Calculated properties

| formula | symmetry | case | functional | remark | result | measured |
|---|---|---|---|---|---|---|
| monoclinic cesium silver actinium fluoride (CsAgAc2F8) | P2/m, no. 10 | - | DFT-HSE06 | - | calculated direct band gap 5.20 eV; calculated SOC-corrected band gap 5.04 eV; calculated minimum direct band gap with spin-orbit coupling 5.13 eV | - |
| rhombohedral CmI3 | R-3, no. 148 | - | r2SCAN+rVV10 | - | E_above_hull 11 meV per atom; cohesive energy per atom 3.65 eV atom⁻¹; crystal density 5.94 g/cm3; total magnetic moment 0.00 μB per formula unit; energy of formation including the spin-orbit interaction -1.491 eV atom⁻¹ | - |
| orthorhombic CsPbBr3 | Pnma, no. 62 | - | DFT-HSE06 | of the electrons alone, at long wavelengths | refraction index 1.96; refractive index anisotropy (Δn) 0.0216 | - |
| hexagonal GeS2 | P63mc, no. 186 | - | r2SCAN+D3(BJ) | - | calculated minimum direct band gap 1.217 eV | - |
| β-K2Hg3Ge2S8 | - | - | r2SCAN+rVV10 | - | phonon cut-off frequency ν_max 428 cm^-1; highest zone-centre LO frequency 428 cm^-1; phonon band centre 182 cm^-1; Debye temperature θ_D from the average phonon frequency 349 K; widest gap in the phonon density of states 48 cm^-1; vibrational zero-point energy 33.8 meV per atom | - |
| hexagonal RbBa2PBr2 | P63/mmc, no. 194 | - | DFT-r2SCAN | - | magnetization M 0.00 μB per atom | - |
| tetragonal hafnium tin oxide (HfSnO4) | I41md, no. 109 | - | DFT-r2SCAN | - | heat of formation -2.79 eV atom⁻¹ | - |
| tetragonal ordered BaGa3.5Al0.5 | P-4m2, no. 115 | - | DFT-r2SCAN | - | Fermi-level density of states 0.23 per eV per atom | - |
| tetragonal lutetium molybdenum oxide (Lu2MoO6) | I-42m, no. 121 | (101) slab, 3.9 Å film | DFT-PBEsol | - | E_vac − E_VBM 6.66 eV | - |
| tetragonal Ag2MgSiSe4 | I-42m, no. 121 | - | DFT-r2SCAN | - | modulus of elasticity in shear 15 GPa; elastic modulus (E) 41 GPa | - |
| rhombohedral FrK(ClO4)2 | R-3m, no. 166 | - | DFT-r2SCAN | - | mean atomic volume 17.7 Å3/atom | - |
| InLiO2 | P63/mmc | - | DFT-PBEsol | - | calculated band gap 1.89 eV | InLiO2 (tetragonal, I41/amd): band gap = 4.0 eV (powder, UV-vis diffuse reflectance) |
| tetragonal calcium palladium fluoride (CaPdF4) | I4/mcm, no. 140 | (112) slab, F termination above 2 F, from the bulk band edges | DFT-HSE06 | - | E_vac − E_VBM 7.23 eV | - |
| tetragonal yttrium platinum gallium silicide (YPt2GaSi) | P4/nmm, no. 129 | - | DFT-r2SCAN | - | unscreened Drude ħω_p 4.98 eV; minimum Drude plasma frequency over polarization directions 3.50 eV; position of the lowest plasmon resonance 15.60 eV; plasmonic FOM (−Re ε/Im ε) at 633 nm 0.58; solar absorptance α_s (opaque) 39 %; T_lum (film thickness 10 nm) 41 % | - |
| orthorhombic titanium tin oxide (TiSnO4) | Cmmm, no. 65 | positive charge carriers (holes) | HSE06 + SOC | - | absolute Seebeck coefficient S(T = 300 K) at doping level N = 1e+18 cm⁻³ 556 μV/K; absolute Seebeck coefficient S(T = 300 K) at doping level N = 1e+19 cm⁻³ 359 μV/K; absolute Seebeck coefficient S(T = 300 K) at doping level N = 1e+20 cm⁻³ 174 μV/K; absolute Seebeck coefficient S(T = 300 K) at doping level N = 1e+21 cm⁻³ 51 μV/K | - |
| monoclinic intermetallic SrCa4Au2(100) slab | P21/m, no. 11 | 7.6 Å film | AM05 | - | calculated band gap 0.00 eV | - |